Calculated properties

Formula	Space group	Case	Functional	Result	lab value
L12 Pt3Sn	-	-	DFT-LDA	density of states within about 0.4 eV of the Fermi level 0.339 states/eV per atom	-
β-MoB2	#166	neutral V(B) defect (site 1 of 2), 24-atom supercell	r²SCAN	density of states within about 0.4 eV of the Fermi level 0.336 states/eV per atom	-
CoNi3Si4	#6	Al(Co) defect, biaxially strained by +2% in the ordered crystal's own (100) plane, 1 out of 4	GGA-PBEsol	density of states within about 0.4 eV of the Fermi level 0.326 states/eV per atom	-
Nb3B2	P4/mbm	-	rSCAN	density of states within about 0.4 eV of the Fermi level 0.295 states/eV per atom	-
Y3TlZn2	P-3m1	-	DFT-LDA	density of states within about 0.4 eV of the Fermi level 0.802 states/eV per atom; energy of mixing from YTl and YZn in the Pm-3m structure 9.288 meV/atom	-
fcc Ti	-	-	DFT-LDA	density of states within about 0.4 eV of the Fermi level 1.649 states/eV per atom; Drude plasma energy (mean over directions) 6.112 eV; resistivity times mean free path, ρλ (mean over directions) 5.144 10⁻¹⁶ Ω m²	Ti (P63/mmc): plasma energy 2.52 eV (Drude fit by eye to infrared optical constants)
SrLaBi	#44	-	r²SCAN	density of states within about 0.4 eV of the Fermi level 1.000 states/eV per atom; energy of mixing from Sr2Bi and La2Bi in the I4/mmm structure 112.4 meV/atom	-
TaTiRh6	#225	-	DFT-LDA	density of states within about 0.4 eV of the Fermi level 0.702 states/eV per atom; shear modulus (Hill average) 166.1 GPa; Young's modulus (Hill average) 418.9 GPa; highest zone-centre vibration of the computed cell 277.4 cm⁻¹; energy of mixing from TiRh3 and TaRh3 in the Pm-3m structure -4.138 meV/atom; Poisson's ratio (Hill average) 0.261	-